DFT results

1. KZr₂F₉ in P3̄m1: DFT (PBE) computed least direct gap 6.43 eV
2. Rb₃LuF₆ in I4/mmm: hybrid DFT (HSE06) computed least direct gap 6.77 eV
3. AuAlS₂ in R3̄m: hybrid DFT (HSE06) computed least direct gap 3.01 eV
4. CsMgVO4 in R3: hybrid DFT (HSE06) computed least direct gap 5.55 eV
5. Ba₃ZnON₂ in P4/mmm: hybrid DFT (HSE06) computed least direct gap 1.29 eV
6. RbAg₂AsS₄ in I4̄2m: hybrid DFT (HSE06) computed least direct gap 2.25 eV
7. Ra₂SbI in R3̄m: r2SCAN+rVV10 computed least direct gap 1.31 eV
8. CsCoFeO₄ in I4̄: hybrid DFT (HSE06) computed least direct gap 2.91 eV, density 3.72 g/cm³
9. Gd₃SbO₇ in Cmcm: DFT (r2SCAN) computed least direct gap 3.85 eV
10. NaAuSc2O4 in P-3m1: hybrid DFT (HSE06) computed least direct gap 3.14 eV
11. NaGeB₃ in Amm2: DFT (r2SCAN) computed least direct gap 0.77 eV
12. SrLaFeSnO₆ in Pc: r2SCAN+U computed least direct gap 2.80 eV
13. gamma-CuBr: hybrid DFT (HSE06) computed least direct gap 2.19 eV; vs experiment: band gap = 3.08 eV
14. BaAl₂O₄ in P6₃22: hybrid DFT (HSE06) computed least direct gap 5.77 eV; vs experiment: BaAl2O4 (P63): optical gap = 6.5 eV (roughly, at 10 K, by ultraviolet excitation spectroscopy, on a powder)
15. LiBPO₄F in P2₁: hybrid DFT (HSE06) computed least direct gap 8.77 eV
16. AgBr in P6₃/mmc: DFT (r2SCAN) computed least direct gap 1.24 eV; vs experiment: AgBr (phase not stated): smallest direct gap = 4.44 eV (4.2 K, exciton peak plus binding energy, optical absorption)
17. NaTaWO₆ in P3, without spin polarization: DFT (r2SCAN) computed least direct gap 4.30 eV
18. Cu₆W₅S₁₀I₆ in P1: hybrid DFT (HSE06) computed least direct gap 1.80 eV
19. Ti(SeO₃)₂ in P3̄: hybrid DFT (HSE06) computed least direct gap 4.09 eV
20. Ag₂NiCl₆ in C2/m: r2SCAN+rVV10 computed least direct gap 0.27 eV
21. Mg₂HF₃ in C2/m: hybrid DFT (HSE06) computed least direct gap 6.34 eV, density 2.20 g/cm³, energy above competing phases 46 meV/atom
22. LiCa₂Ta₃O₁₀ in I4̄m2: hybrid DFT (HSE06) computed least direct gap 4.13 eV
23. Ca₂CuZn₂As₃ in P6₃/mmc: hybrid DFT (HSE06) computed least direct gap 0.77 eV, density 4.99 g/cm³, energy above competing phases -1 meV/atom
24. ferroelectric LiNbO₃: hybrid DFT (HSE06) computed least direct gap 5.16 eV, density 4.66 g/cm³, energy above competing phases -27 meV/atom; vs experiment: smallest direct gap = 4.0 eV (single crystal, 298 K, direct transition), density = 4.64 g/cm³ (trigonal, X-ray density)